Formula & Symmetry & System & observed & Theory & Remark & V/N [Å³/atom] \\
\hline
Ba-Ag-Zn compound BaAgZn6 & P4/mmm & - & - & r2SCAN & - & 20 \\
CH2As4 & P1 & - & - & r²SCAN+D3(BJ) & - & 19 \\
Li-Sm-Bi compound Li3SmBi2 & P-3m1 & - & volume = 22.88 Å³/atom (200 K, diffraction) & r2SCAN & - & 23 \\
Hf-Ru-In compound HfRu2In & P4/mmm & - & - & mBEEF & - & 16 \\
VAsO4F & Pna21 & - & - & r²SCAN+U+rVV10 & - & 15 \\
Y-Rh-In compound YRh4In3 & P4/mmm & - & - & r2SCAN & - & 17 \\
VCr2AlC2 & P63/mmc & - & - & r2SCAN & - & 11 \\
LaRh4O8 (lanthanum rhodium oxide) & C2/m & - & - & r2SCAN & - & 14 \\
Y4GeCBi & Cmcm & - & - & r2SCAN & - & 25 \\
Ba-Pt-Au compound BaPt2Au4 & I4/mmm & - & - & r2SCAN & - & 20 \\
BaTi8O16 & I-4 & - & - & r²SCAN+U & - & 12 \\
CaBe2N2 (calcium beryllium nitride) & I4/mcm & - & volume = 10.64 Å³/atom (diffraction) & r2SCAN & - & 10 \\
Pb6SnO8 (lead tin oxide) & Fm-3m & - & - & TPSS & - & 18 \\
Pd-Pt-Cu compound Pd3PtCu4 & P4/mmm & P4/mmm order with 33% unlike pairs & - & PBEsol & - & 13 \\
Ru3IrTe8 (ruthenium iridium telluride) & P2/m & - & - & r2SCAN & - & 23 \\
YScAu4 & C2/m & - & - & PBEsol & - & 19 \\
Cs3LiU2S6 (cesium lithium uranium sulfide) & C2/m & - & - & r²SCAN+rVV10 & - & 29 \\
Be3Bi2P4 & P-1 & - & - & r²SCAN+rVV10 & - & 20 \\
ScNbGe & I4/mmm & - & - & r2SCAN & - & 19 \\
HfPdSi (hafnium palladium silicide) & Pnma & - & volume = 16.05 Å³/atom (diffraction) & PET-OMAD-S (machine-learned potential) & - & 16 \\
Co-Li-Ga compound Co3LiGa2 & P4/mmm & - & - & r²SCAN+rVV10 & doubtful & 11 \\
C14H26CdN2O14S2 & P-1 & - & - & r²SCAN+rVV10 & - & 9 \\
BiTlSi2O6 & P-1 & - & - & r2SCAN & - & 16 \\
NaBC & P63/mmc & - & - & LDA & - & 9 \\